Computed values

formula, symmetry, case, theory, remark, result, observed
C10H16BrCuN4S2, C2/c, -, r2SCAN+rVV10 shifted to the HSE06 gap, -, refractive index nearly perpendicular to (100) at a wavelength of 589 nm 1.75; refractive index along the b axis at 589 nm 1.80; principal index of refraction at λ = 589 nm with vibration direction 8° from c 1.89, -
orthorhombic SnSe, "Pnma, no. 62", -, HSE06, -, calculated bandgap energy 1.16 eV, band gap = 0.9 eV (orthorhombic GeS type)
M-GdTaO4, -, -, r2SCAN, -, average Bader volume of Gd 13.8 Å3; average Bader volume of Ta 9.6 Å3; average Bader volume of O 13.1 Å3, -
ordered Cu2Zn0.5Hg0.5GeSSe3, "Cm, no. 8", -, PBEsol, -, calculated bandgap energy 0.00 eV, -
Ba3SrPt3, "R-3, no. 148", -, r2SCAN, -, first-neighbor distance r(Pt–Pt) 3.04 Å; shortest Sr–Pt bond length 3.06 Å; shortest Ba–Pt bond length 3.14 Å, -
CaRhSn2, "Cmcm, no. 63", -, r2SCAN, -, N(EF) 0.35 per eV per atom, -
Rb3Nd2YO6, "C2/m, no. 12", -, HSE06, 4f levels left out, calculated bandgap energy 4.91 eV, -
MgB2C2, "Cmce, no. 64", evaluated at temperature T = 600 K, r2SCAN, -, cutoff frequency for 50% of the phonon heat transport 543 cm-1; cutoff frequency for 90% of the phonon heat transport 916 cm-1, -
CrPd6Sb, "P4/mmm, no. 123", -, r2SCAN, -, EFG Vzz (Cr) -0.58 ×10²¹ V/m²; chromium electric field gradient (EFG) asymmetry parameter 0.00; magnitude of the Cr quadrupole coupling constant 2.12 MHz; highest nuclear quadrupole resonance frequency of chromium 1.06 MHz; EFG Vzz (Sb) -0.37 ×10²¹ V/m²; antimony electric field gradient (EFG) asymmetry parameter 0.00, -
Rb5O2Cl2, "C2/m, no. 12", -, r2SCAN+rVV10, -, formation enthalpy -1.58 eV/atom, -
Fe3SnGe2, "P6/mmm, no. 191", -, r2SCAN, -, EFG Vzz (Fe) -2.87 ×10²¹ V/m²; iron electric field gradient (EFG) asymmetry parameter 0.54; EFG Vzz (Sn) 47.6 ×10²¹ V/m²; tin electric field gradient (EFG) asymmetry parameter 0.00; EFG Vzz (Ge) -15.2 ×10²¹ V/m²; germanium electric field gradient (EFG) asymmetry parameter 0.00, -
NaLa2NbO6, "R3, no. 146", -, EV93, -, average electron effective mass 3.08 m₀, -
Co2NiCu2, R-3m, -, PBEsol+DMFT, -, maximum PM-phase persistent d-shell moment 0.896 Bohr magnetons; max. instantaneous d moment 1.622 Bohr magnetons; QP mass enhancement 2.328, -
Ba5Ga5Sn, "P-6m2, no. 187", -, PBEsol with spin–orbit coupling, -, rms Fermi velocity 0.47 ×10⁶ m/s; ω_log 7.8 meV; Allen–Dynes root-mean-square phonon frequency ω2 9.9 meV; λ⟨(ħω)²⟩ 48 meV²; λ-weighted median phonon energy 7.7 meV; high-energy cut-off of the phonon spectrum 25 meV, -
TlCaAsI6, "P312, no. 149", -, r2SCAN+rVV10, -, shortest As–I bond length 2.88 Å; shortest Ca–I bond length 3.10 Å; shortest Tl–I bond length 3.41 Å, -
La3Mg7In2, "R-3m, no. 166", -, r2SCAN, -, volume per atom 27.2 Å³ per atom, -